DFT results

Compound	Space group	measured	Method	E_form [eV atom⁻¹]
Cd₃NbAu₄	P4/mmm	-	PET-MAD-S 1.6 (machine-learned potential)	-0.17
LaY₄Se₆	Cmcm	-	r2SCAN+rVV10	-2.18
Ba₂PCl	R-3m	-	PBEsol	-1.71
Ca2MgCo2	Immm	-	PBEsol	0.18
CoB	I41/amd	-	MACE-MPA-0 (machine-learned potential)	-0.34
TiTaCr₄	F-43m	-	r²SCAN	0.05
BaPbGeS₄	P2₁/m	-	r2SCAN+rVV10	-1.16
YAuS₂	P6₃/mmc	-	r²SCAN	-1.50
VCoAs	Pnma	-	r²SCAN	-0.44
Ca₂Ni₄Ga₃Si	P-4m2	-	r²SCAN	-0.47
PuSe	R-3m	-	r²SCAN	-1.94
AsTeSe₂	P1	-	optB86b-vdW	0.01
Cs₂Pb₃	C2/c	-	r²SCAN	-0.33
Al	P4₁32	-	r²SCAN	0.08
CsSrF₃	Pm-3m	-	r²SCAN	-3.67
CHS₃	P2₁	-	r2SCAN+rVV10	-0.02
Nb₅Ga₃	I4/mcm	formation enthalpy -212 kJ/mol (by direct synthesis calorimetry)	B3LYP	-0.36
AgGa₃Al₃	P-1	-	r²SCAN	0.10
Ba₃Sr₃As₄P₂	P-62m	-	r²SCAN	-1.27
Nb₂W	Fmmm	-	r²SCAN	-0.02
EuCuSCl	P4/nmm	-	SevenNet-l3i5 (machine-learned potential)	-1.34
V₂O₃(SO₄)₂	C2/c	-	r2SCAN+rVV10	-1.90
Lu₃Zr₄O₁₂	R3	-	r²SCAN	-3.71
Re8BC	P-6m2	-	r²SCAN	-0.08